{"formula": "CaPdAs", "sg": "P63/mmc", "xc": "DFT-r2SCAN", "V/N [Å³ per atom]": 21.4}
{"formula": "V0.5Nb0.5B2", "sg": "P6/mmm", "case": "random alloy", "xc": "DFT-r2SCAN", "avg. NN spacing (V–B) [Å]": 2.35, "avg. NN spacing (Nb–B) [Å]": 2.40}
{"formula": "Li1 Nb1 O2", "sg": "R3m", "xc": "DFT-r2SCAN", "stiffness matrix element C11 [GPa]": 450, "stiffness matrix element C12 [GPa]": 114, "stiffness matrix element C13 [GPa]": 31.0, "stiffness matrix element C33 [GPa]": 276, "stiffness matrix element C44 [GPa]": 29.4, "stiffness matrix element C14 [GPa]": 17.4}
{"formula": "Zn2TiO4", "sg": "Fd-3m", "case": "at 600 K", "xc": "DFT-r2SCAN", "phonon frequency at 50% of cumulative κ_lat (grain size 100 nm) [cm^-1]": 87, "phonon frequency at 90% of cumulative κ_lat (grain size 100 nm) [cm^-1]": 302}
{"formula": "LiErSeS", "sg": "R3m", "xc": "DFT-r2SCAN", "energy offset between the first and second valence bands [eV]": 0.00}
{"formula": "Ag1 Cl6 Cu1 In1", "sg": "C2", "xc": "DFT-r2SCAN", "distance to the convex hull [meV per atom]": 29, "E_coh [eV per atom]": 2.87, "ρ [g/cm3]": 3.96}
{"formula": "Ag4 Al1 La1", "sg": "Cmmm", "xc": "DFT-r2SCAN", "optical reflectivity R at 450 nm [%]": 45, "optical reflectivity R at 550 nm [%]": 60, "optical reflectivity R at 633 nm [%]": 68, "optical reflectivity R at 650 nm [%]": 69}
{"formula": "Cs1 F5", "sg": "P63/mmc", "xc": "DFT-r2SCAN", "hole effective mass along [001] [m_0]": 3.4}
{"formula": "Ag1 Ba1 Se3 Y1", "sg": "Cmcm", "xc": "r²SCAN+rVV10", "avg. Bader charge (Ag) [e]": 0.12, "avg. Bader charge (Ba) [e]": 1.46, "avg. Bader charge (Y) [e]": 1.96, "avg. Bader charge (Se) [e]": -1.18}
{"formula": "Bi1 Ge1 Te3", "sg": "C2/m", "xc": "HSE06 with spin–orbit coupling", "intrinsic electrical conductivity in the most conductive direction divided by the relaxation time at 300 K [×10¹⁸ per Ω m s]": 12, "intrinsic electrical conductivity in the most conductive direction divided by the relaxation time at 600 K [×10¹⁸ per Ω m s]": 34, "intrinsic electrical conductivity in the most conductive direction divided by the relaxation time at 900 K [×10¹⁸ per Ω m s]": 60, "undoped electrical conductivity over relaxation time along the second principal axis at 300 K [×10¹⁸ per Ω m s]": 3.5, "undoped electrical conductivity over relaxation time along the second principal axis at 600 K [×10¹⁸ per Ω m s]": 8.6, "undoped electrical conductivity over relaxation time along the second principal axis at 900 K [×10¹⁸ per Ω m s]": 13}
{"formula": "Au2 F8 Pd1", "sg": "P21/c", "xc": "DFT-r2SCAN", "Pd RMS displacement per axis at 0 K [Å]": 0.039, "Au RMS displacement per axis at 0 K [Å]": 0.035, "F RMS displacement per axis at 0 K [Å]": 0.067}
{"formula": "tetragonal BaTiO3", "case": "Ti vacancy (V_Ti)", "xc": "r²SCAN with HSE06 band edges", "remark": "By its imaginary polar vibration the perfect crystal would distort at 0 K, and these numbers are for the undistorted form", "emission FWHM at 300 K for electron capture in charge state +1 [eV]": 0.80}
{"formula": "Ag4 Ga1 La2 Zn3", "sg": "P-4m2", "xc": "DFT-r2SCAN", "5d-projected local density of states at the Fermi level per eV per lanthanum atom": 1.49, "4f-projected local density of states at the Fermi level per eV per lanthanum atom": 0.12, "4d-projected local density of states at the Fermi level per eV per silver atom": 0.054, "3d-projected local density of states at the Fermi level per eV per zinc atom": 0.010, "4s-projected local density of states at the Fermi level per eV per gallium atom": 0.034, "4p-projected local density of states at the Fermi level per eV per gallium atom": 0.78}
{"formula": "Eu2IrH5", "sg": "I4mm", "xc": "DFT-r2SCAN", "abs(m_spin) on Eu (SOC) [Bohr magnetons]": 6.72, "total spin magnetic moment with spin-orbit coupling [μB per formula unit]": 13.96}
{"formula": "BaSn5Te6", "sg": "C2/m", "xc": "r²SCAN+rVV10", "bandgap pressure coefficient α_P [meV/GPa]": -63.6, "calculated volumetric deformation potential of the energy gap [eV]": 2.60, "calculated logarithmic volume derivative of the minimum direct bandgap [eV]": 2.60, "B [GPa]": 40.9}
{"formula": "Ca2 O5 Sn1 Zn1", "sg": "Cmc21", "xc": "DFT-r2SCAN", "avg. Bader charge (Ca) [e]": 1.57, "avg. Bader charge (Zn) [e]": 1.27, "avg. Bader charge (Sn) [e]": 2.47, "avg. Bader charge (O) [e]": -1.38}
{"formula": "Au1 Rb1 S2", "sg": "Cmcm", "xc": "DFT (LDA)", "remark": "doubtful: it includes the strain energy of another functional's geometry", "ΔE_f [eV per atom]": -0.61}
{"formula": "amorphous zinc zirconium germanium oxide (Zn0.78Zr0.13Ge0.09O1.22)", "xc": "r²SCAN with HSE06's shift", "remark": "a learned potential made the glass", "n at 633 nm": 2.027}
{"formula": "As4 Ca3 Cu2 Mg2", "sg": "P-3m1", "case": "holes", "xc": "r²SCAN with spin–orbit coupling", "remark": "The undoped crystal's own electrons and holes change the coefficient by 10 μV/K or more up to 10¹⁸ per cm³ at 600 K and up to 10¹⁹ at 900 K, and the second set's often at heavier doping and lower temperature too. Those values hang on the gap, and on giving electrons and holes the same relaxation time. r2SCAN usually makes a gap too narrow. HSE06 gives these bands a gap of 0.87 eV", "maximum power factor per unit relaxation time (PF/τ) at 300 K [×10¹⁰ W/(m K² s)]": 5.8, "maximum power factor per unit relaxation time (PF/τ) at 600 K [×10¹⁰ W/(m K² s)]": 13, "maximum power factor per unit relaxation time (PF/τ) at 900 K [×10¹⁰ W/(m K² s)]": 20}
{"formula": "chalcopyrite GaAlAs2", "sg": "I-42d", "case": "electrons", "xc": "HSE06 with spin–orbit coupling", "(PF/τ)_max (300 K, abs(S) ≥ 100 μV/K) [×10¹⁰ W/(m K² s)]": 12, "(PF/τ)_max (600 K, abs(S) ≥ 100 μV/K) [×10¹⁰ W/(m K² s)]": 61}
{"formula": "CaMgW2O8", "sg": "I-4", "xc": "DFT-HSE06", "calculated energy gap [eV]": 4.71}
{"formula": "C2 Cs2 O6 Sr1", "sg": "R-3m", "xc": "DFT-r2SCAN", "electron density-of-states effective mass [m_0]": 1.5, "effective density of states for electrons at T = 300 K [per cm³]": 4.4e+19, "energy offset of the second conduction band from the first [eV]": 0.25, "effective hole mass [m_0]": 4.5, "density-of-states mass m_d* for holes [m_0]": 5.4, "N_v at 300 K [per cm³]": 3.1e+20}
{"formula": "amorphous Al0.6P0.4O1.16N0.5 on 4H-SiC", "xc": "DFT-r2SCAN", "remark": "a learned potential made the glass", "density of the insulating layer [g/cm3]": 2.573, "high-frequency dielectric constant of the insulator": 2.698}
{"formula": "SrMg2Sn2", "sg": "P21/m", "xc": "DFT-r2SCAN", "ΔE_f [eV per atom]": -0.49}
{"formula": "La1 P2(010) slab", "sg": "Cc", "case": "P termination above La, from the bulk band edges", "xc": "DFT-r2SCAN", "surface electron affinity (EA) [eV]": 2.99}
{"formula": "Ti3Al (10-10) [P63/mmc] deposited on Al2O3 (100) [C2/m]", "xc": "r²SCAN+rVV10 with HSE06 band edges", "remark": "this method failed a lab check: a barrier's change between two metals on one substrate", "n-type Schottky barrier [eV]": 1.97, "p-type Schottky barrier [eV]": 4.67}
{"formula": "In1 Nb1 V2", "sg": "P4/mmm", "xc": "DFT-r2SCAN", "bare plasma frequency ω_pl [eV]": 2.22, "rms band velocity at the Fermi level [×10⁵ m/s]": 2.76, "product of resistivity and mean free path [×10⁻¹⁶ Ω m²]": 30.3, "lowest plasma frequency ω_p [eV]": 1.47, "largest principal plasma frequency [eV]": 2.51, "product of resistivity and electron mean free path along the most favourable axis [×10⁻¹⁶ Ω m²]": 24.2}
{"formula": "cotunnite-type SnCl2", "sg": "Pnma", "case": "on the r2SCAN+rVV10 structure", "xc": "r²SCANh", "calculated minimum vertical gap between the valence and conduction bands [eV]": 4.22, "experiment": "band gap = 3.9 eV (300 K, diffuse reflectance)"}
{"formula": "Ca1 Cl1 I1", "sg": "C2/m", "xc": "r²SCAN with spin–orbit coupling", "r2SCAN band gap with spin-orbit coupling [eV]": 4.31}
{"formula": "Cu1 Ge1 P3 Si1", "sg": "Cm", "xc": "DFT-r2SCAN", "imaginary part of the dielectric constant due to interband transitions at 3 eV": 18, "imaginary part of the dielectric constant due to interband transitions at 5 eV": 15}
{"formula": "CsCu2I3", "sg": "Cmcm", "xc": "optB86b-vdW", "cell parameter a [Å]": 10.013, "b lattice parameter [Å]": 13.084, "c lattice constant [Å]": 6.229, "experiment": "a = 10.505, b = 13.147, c = 6.072 Å (diffraction, on the paper's own axes)"}
{"formula": "Br2 H4 N1 Rb1", "sg": "I41/amd", "xc": "DFT-r2SCAN", "distance to the convex hull [meV per atom]": 24, "E_coh [eV per atom]": 3.10, "ρ [g/cm3]": 2.69}